crystal	space group	system	method	remark	result	measured
KNb3O8	Cmcm	single point on the r2SCAN geometry	r²SCAN0	-	calculated minimum vertical gap between the valence and conduction bands 5.35 eV	-
CaMgZnGa2	I-4m2	-	r²SCAN	metallic, and in good metals electrons carry most of the heat	B/G 1.96; P-wave velocity VP 4.61 km s⁻¹; vt 2.54 km s⁻¹; average sound velocity 2.83 km s⁻¹; Debye characteristic temperature 308 K; minimal lattice thermal conductivity (k_min) 0.72 W/(m K)	-
F-43m CuCl(110) on P-4m2 Ga2AsP(112) [zincblende (110)], fit 2	-	-	r²SCAN+rVV10 with dielectric-dependent hybrid r²SCAN band edges	not checked against measurements	valence band lineup (CuCl measured from Ga2AsP) -0.81 eV; conduction band lineup (CuCl measured from Ga2AsP) 0.39 eV	-
BaSrScNbO6	Cm	biaxial ε∥ = -0.5%, (001) plane	r²SCAN	-	lowest optical-branch frequency at the BZ center (negative for an imaginary mode) 23.79 cm-1; average electronic part of the relative permittivity 4.636; static refractive index n(0) averaged over directions 2.153	-
Cd4TeSe3	R3m	-	r²SCAN+rVV10 and r²SCAN	-	frequency of the strongest IR mode 162 cm-1; integrated intensity of the strongest infrared absorption band 553 km/mol; total infrared intensity 1214 km/mol; highest LO frequency of the IR-active modes 201 cm-1	-
Pd7AgTe2	I4/mmm	-	r²SCAN	-	mean interband ε″ (800–2500 nm) 40	-
CuMg2GaS4(001) slab	I-42m	terminated by a half-occupied layer of CuGa, with 2 S beneath	r²SCAN	-	surface energy averaged over both terminations 0.99 J/m²; empty surface state depth below EC 0.55 eV; mean direction-averaged surface stress (tensile positive) -0.1 N/m	-
Ag	-	-	vdW-DF2	-	cell parameter a 4.323 Å	a = 4.09 Å (fcc, in calcined multiphase oxide composite powder, XRD Rietveld refinement)
Pb2TmSbO6	C2/m	-	r²SCAN	-	C11 262 GPa; C12 95.7 GPa; C13 119 GPa; C22 245 GPa; C23 104 GPa; C33 219 GPa	-
Im-3m Ta(110) on F-43m BAs(110)	-	-	r²SCAN+rVV10	-	minimum atom–atom distance between film and substrate 2.36 Å; interface dipole Δ 0.216 eV	-
C20H11Br2NO2	P-1	-	r²SCAN+rVV10	-	nearest-neighbour bond length d(C–H) 1.08 Å; nearest-neighbour bond length d(C–O) 1.20 Å; nearest-neighbour bond length d(C–N) 1.34 Å; shortest C–C distance 1.36 Å; nearest-neighbour bond length d(C–Br) 1.89 Å	-
Zn2GeO4	R-3	holes	HSE06+SOC	-	thermoelectric power (TEP) at 600 K with doping of 1e+18 per cubic centimetre 813 μV K⁻¹; thermoelectric power (TEP) at 600 K with doping of 1e+19 per cubic centimetre 614 μV K⁻¹; thermoelectric power (TEP) at 600 K with doping of 1e+20 per cubic centimetre 416 μV K⁻¹; thermoelectric power (TEP) at 600 K with doping of 1e+21 per cubic centimetre 216 μV K⁻¹	-
TlGaSTe	P3m1	-	rev-vdW-DF2	-	V/N 29.2 Å^3/atom	-
DyNiO3	Pnma	-	HSE06	4f levels left out	calculated spin-resolved band gap (one channel) 3.85 eV	-
SiC	P3m1	Al-for-C substitution (Al(C)), 1c site (2/3, 1/3, 0.95)	r²SCAN with HSE06 band edges	-	unpaired electron count at charge +2 3; unpaired electron count at charge +1 2; unpaired electron count at charge 0 1; unpaired electron count at charge -1 0.00	-
CsEuI2Cl	P4/mbm	-	r²SCAN+rVV10	-	largest sphere-integrated spin magnetisation 6.84 μ_B; average spin splitting within 1 eV below the valence band maximum 0.000 eV; avg. spin splitting (CBM to CBM + 1 eV) 0.002 eV; relative energy of the lowest-lying non-altermagnetic spin structure (lowest altermagnet taken as zero) 0.1 meV per magnetic atom	-
tetragonal Sr4P2O (001) contacted by cubic Cu (110), lattice match 4	-	-	r²SCAN+rVV10 with HSE06 band edges	this method failed a lab check: a barrier's change between two metals on one substrate	Schottky barrier Φn 0.0433 eV; Schottky barrier Φp 1.86 eV	-
HgCdTeSe	R3m	-	HSE06+D3	-	formation energy from the elements -0.37 eV per atom	-
MgHgSe2	R3m	-	HSE06+SOC	-	600 K intrinsic carrier concentration 7.4e+14 per cm³; 900 K intrinsic carrier concentration 4.1e+16 per cm³	-
orthorhombic Sr3P4 (010)/orthorhombic GeSe (100) stack	-	-	r²SCAN+rVV10 with HSE06 band edges	-	valence band lineup (Sr3P4 measured from GeSe) -0.25 eV; conduction band lineup (Sr3P4 measured from GeSe) -0.08 eV	-
SrLaRh2Al4	Amm2	-	r²SCAN	-	interband contribution to ε2 at 0.5 eV 86; interband contribution to ε2 at 0.75 eV 45; interband contribution to ε2 at 1 eV 32; interband contribution to ε2 at 1.25 eV 23; interband contribution to ε2 at 1.5 eV 17; interband contribution to ε2 at 2 eV 11	-
Au3Hf/amorphous HfO2 stack	-	-	r²SCAN	a learned potential made the glass; this method failed a lab check: effective work function on HfO₂	eWF 3.86 eV	-
La2CoAgN	P4/mmm	-	r²SCAN	-	silver 4d occupation number per atom 9.7; occupied Ag 4d band center relative to the Fermi level -5.40 eV; nitrogen 2p occupation number per atom 4.1; occupied N 2p band center relative to the Fermi level -4.23 eV	-
4H-Ge	-	under uniaxial strain of +2% in the [0001] direction	GGA-PBEsol	-	V/N 23.1 Å^3/atom	unstrained Ge (Fd-3m): volume 22.63 Å³/atom (298 K, diffraction)
CaSbO2I	P21/m	-	r²SCAN+rVV10	-	formation energy from the elements -2.04 eV per atom	-
PdIn5S8	F-43m	-	r²SCAN	-	mean Bader charge on palladium atoms 0.33 e; mean Bader charge on indium atoms 1.41 e; mean Bader charge on sulfur atoms -0.92 e	-
Hf4Mn3Rh	P2/m	-	r²SCAN	-	shear modulus of elasticity 48.3 GPa; modulus of elasticity in tension 126 GPa; ν 0.30; density 11.6 g/cc; bulk modulus under hydrostatic loading 104 GPa; universal elastic anisotropy (AU) 1.5	-
SrCaN	P21/m	-	r²SCAN+rVV10	-	C11 88.9 GPa; C12 25.7 GPa; C13 5.3 GPa; C22 90.1 GPa; C23 3.9 GPa; C33 52.0 GPa	-
K4US5	I4	-	r²SCAN+rVV10	-	formation energy from the elements -1.47 eV per atom	-
Mg2ZrCr	P21/m	-	r²SCAN	-	V/N 21.0 Å^3/atom	-
GaAl3P3As	Cm	neutral Al vacancy (next to 1 As and 3 P), 32-atom cell, from the pure elements	PBEsol+D3(BJ)	doubtful: it includes the strain energy of another functional's geometry	formation energy E_f 5.06 eV	-
Cs2UF6	Immm	-	r²SCAN+U	-	nearest-neighbour bond length d(U–F) 2.21 Å; nearest-neighbour bond length d(Cs–F) 2.97 Å	-